Within DFT-r2SCAN, ThCu4Au (F-43m) is found to have a real relative permittivity (n² − k²) at 633 nm of 9.7 and an imaginary part of the dielectric function at 633 nm of 33.
Within r²SCANh, Au1 Cl4 Rb1 (C2/c, no. 15) is found to have a computed bandgap energy of 3.00 eV. Experiment gives it an optical gap of 2.37 eV (layered ABX4 type, monoclinic, powder absorption spectroscopy).
Within DFT-r2SCAN, In1 Pa1 Tc1 (C2/m, no. 12) is found to have an interband imaginary permittivity ε″ at 3 eV of 19 and an interband imaginary permittivity ε″ at 5 eV of 11.
The O self-interstitial (Oᵢ) in Mg1 O6 P2 (C2/c, no. 15) (in the growth environment that most promotes this defect) was studied in r²SCAN with HSE06 band edges, where its formation energy with the Fermi level at midgap equals 2.27 eV.
Al2 As2 In1 P1 (Imm2, no. 44) was studied in TPSSh, where its computed bandgap energy equals 2.12 eV.
As1 Co4 Ge3 La2 (P4mm, no. 99) was studied in DFT-r2SCAN, where its C11 equals 212 GPa, its C12 equals 56.7 GPa, its C13 equals 77.1 GPa, its C33 equals 146 GPa, its C44 equals 70.0 GPa and its C66 equals 60.7 GPa.
Sc6P2S (P21/c) was studied in DFT-r2SCAN, where its average interband contribution to Im(ε) in the 800–2500 nm range equals 23.
Within DFT-PBEsol, Br5 Cs2 I1 Zr1 (I4mm, no. 107) (ε_biax = -1.6% in the (100) plane) is found to have a mean atomic volume of 35.8 Å3/atom.
Ag2 Ba6 N1 Pd1 (P2₁/c, no. 14) was studied in DFT-r2SCAN, where its Ba 5d partial density of states at the Fermi level per eV per Ba atom equals 0.76, its Pd 4d partial density of states at the Fermi level per eV per Pd atom equals 0.055, its Ag 4d partial density of states at the Fermi level per eV per Ag atom equals 0.021 and its N 2p partial density of states at the Fermi level per eV per N atom equals 0.19.
Within r²SCAN+U, Ba2 Fe1 Nb1 O6 (Fm3̄m, no. 225) is found to have a minimum niobium–oxygen bond distance d_min of 2.00 Å, a minimum iron–oxygen bond distance d_min of 2.06 Å and a minimum barium–oxygen bond distance d_min of 2.87 Å.
Interstitial Pt diffusion in Ga1 P1 (q = 0) was studied in CCSD(T) embedded in RPA+ (remark: The region's orbitals weren't clearly set apart from the rest in both structures, so the two regions may not be alike), where its barrier to long-range migration in 3D equals 0.83 eV.
Ag1 Ir3 Y4 (R3̄m, no. 166) was studied in DFT-r2SCAN, where its average Bader volume of Y equals 14.3 Å³, its average Bader volume of Ir equals 28.3 Å³ and its average Bader volume of Ag equals 23.0 Å³.
AgAuSnSe4 (Imma) was studied in r²SCAN+rVV10, where its average interband contribution to Im(ε) in the 800–2500 nm range equals 16.
As at the P position (As_P) (next to 6 Ru and 3 Ti) in P1 Ru1 Ti1 (P31m, no. 157) (substitution level 1/9) was studied in rev-vdW-DF2, where its density of electronic states g(E) within roughly 0.4 eV on either side of the Fermi level equals 0.674 states/eV per atom.
Within rSCAN, hexagonal MoP (+2.4% shear, axes [112̄0] and [0001]) is found to have a density of electronic states g(E) within roughly 0.2 eV on either side of the Fermi level of 0.382 states/eV per atom and an avg. Fermi velocity v_F of 6.308 10⁵ m/s.
Within r²SCAN+U, Li4FeIrO6 (C2) is found to have an electron effective mass along a of 2.1 m0 and an electron effective mass m_e* along the b direction of 4.6 m0.
Mg2 S1 Se2 Te3 Zn4 (Pm, no. 6) was studied in DFT-r2SCAN, where its crystal density equals 4.639 g/cm^3, its mean distance to the closest neighbouring atom equals 2.496 Å, its lattice parameter a equals 7.306 Å, its unit-cell edge length b equals 4.202 Å, its c-axis lattice parameter equals 10.29 Å and its β angle of the conventional unit cell equals 90.02 °.
Al1 Mn1 S7 Y3 (P6₃, no. 173) was studied in DFT-HSE06, where its computed bandgap energy equals 2.84 eV.
Within DFT-HSE06, Ca2 Cl2 Mn1 O2 (I4/mmm, no. 139) (remark: doubtful: it includes the strain energy of another functional's geometry) is found to have an E_f of -2.40 eV/atom.
Ca2 Se4 Sn1 (Cmmm, no. 65) was studied in mBJ, where its photon energy at which the absorption coefficient reaches 10 μm⁻¹ equals 2.651 eV, its reflectivity R(λ = 589 nm) equals 21.03 %, its real part of the complex refractive index at 589 nm equals 2.675, its extinction coefficient k at 589 nm equals 0.206, its real part of the complex refractive index at 193 nm equals 2.219 and its extinction coefficient k at 193 nm equals 2.296.
Ag2 Mg1 Zn3 (Fmmm, no. 69) was studied in DFT-r2SCAN, where its reflectivity (450 nm) equals 75 %, its reflectivity (550 nm) equals 73 %, its reflectivity (633 nm) equals 71 % and its reflectivity (650 nm) equals 72 %.
In3 Ni1 Y4 (P4/mmm, no. 123) was studied in DFT-r2SCAN, where its average Bader volume of Y equals 17.8 Å³, its average Bader volume of Ni equals 24.5 Å³ and its average Bader volume of In equals 33.7 Å³.
Within DFT-HSE06, B2 Co1 Sc1 (Amm2, no. 38) (remark: doubtful: it relaxed to a cell whose proportions differ from the given one's by over 8%) is found to have a density of electronic states g(E) within roughly 0.4 eV on either side of the Fermi level of 0.257 states/eV per atom, a G_Hill of 74.10 GPa, a Hill-averaged Young's modulus of 192.3 GPa, a max. Γ phonon freq. (computed cell) of 984.6 cm⁻¹, a Poisson's ratio (Voigt–Reuss–Hill average) of 0.298 and a longitudinal sound velocity v_l (polycrystalline) of 7.579 km/s.
As3Se2 (R-3m) was studied in DFT-HSE06 (remark: doubtful: it relaxed to a cell whose proportions differ from the given one's by over 8%; without LO-TO splitting), where its top zone-centre optical mode equals 297 cm⁻¹.